Calculated properties

* orthorhombic Zr5Rh in Cmmm, No. 65: r²SCAN second-order elastic constant C11 150 GPa, second-order elastic constant C12 58.0 GPa, second-order elastic constant C13 92.8 GPa, second-order elastic constant C22 170 GPa, second-order elastic constant C23 87.5 GPa, second-order elastic constant C33 140 GPa
* cubic BiCu6O8Br in Fm-3m, No. 225: r²SCAN formation energy -0.85 eV atom⁻¹
* tetragonal LaIr4B4 in P42/n, No. 86: r²SCAN DOS at EF 0.25 per eV per atom
* orthorhombic CaAg2 in Imma, No. 74: r²SCAN rms displacement of Ca along the a axis at 298 K 0.128 Å, root mean square displacement (RMSD) of Ca along the crystallographic b axis at 298 K 0.112 Å, rms displacement of Ca along c at 298 K 0.125 Å, rms displacement of Ag along the a axis at 298 K 0.119 Å, root mean square displacement (RMSD) of Ag along the crystallographic b axis at 298 K 0.148 Å, rms displacement of Ag along c at 298 K 0.124 Å
* hexagonal Hf4SbAs2P in P-6m2, No. 187: r²SCAN unsigned quadrupole coupling constant (QCC) of As 17.6 MHz, As NQR frequency ν_NQR (highest line) 8.81 MHz, electric field gradient Vzz at P -1.00 ×10²¹ V/m², asymmetry parameter η of the P EFG tensor 0.00
* cubic Sr2Ir in Fm-3m, No. 225: r²SCAN electronic DOS in a window of about ±0.4 eV centered on the Fermi energy 0.672 states/eV per atom
* tetragonal Li2RhF6 in P42/mnm, No. 136: r²SCAN average volume per atom 10.7 Å^3/atom [expt.: volume = 10.83 Å³/atom (diffraction)]
* tetragonal Rb2Sc2F4Br3Cl in I4mm, No. 107, ε_biax = -3% in the (001) plane: GGA-PBEsol average volume per atom 23.2 Å^3/atom
* monoclinic C11H14BCoF4 in Cc, No. 9: r²SCAN+rVV10 mean Bader basin volume V_Bader of Co 9.5 Å^3, mean Bader basin volume V_Bader of B 1.0 Å^3, mean Bader basin volume V_Bader of C 10.4 Å^3, mean Bader basin volume V_Bader of H 5.8 Å^3, mean Bader basin volume V_Bader of F 15.4 Å^3
* monoclinic ScAgZn11 in C2/m, No. 12: r²SCAN ħω_p 5.58 eV, square root of the mean-square Fermi velocity 8.46 ×10⁵ m/s, ρλ 14.1 ×10⁻¹⁶ Ω m², lowest Drude plasma frequency 5.09 eV, highest plasma frequency ωp in any direction 6.43 eV, resistivity × MFP along the best axis 11.4 ×10⁻¹⁶ Ω m²
* PdPb2 contact on Ge (001): r²SCAN with HSE06 band edges (remark: this method failed its lab check) Schottky barrier to the conduction band 0.66 eV, Schottky barrier to the valence band -0.01 eV
* monoclinic NaO in C2/m, No. 12: HISS average volume per atom 13.5 Å^3/atom [expt.: NaO (P-62m): volume = 12.48 Å³/atom (diffraction)]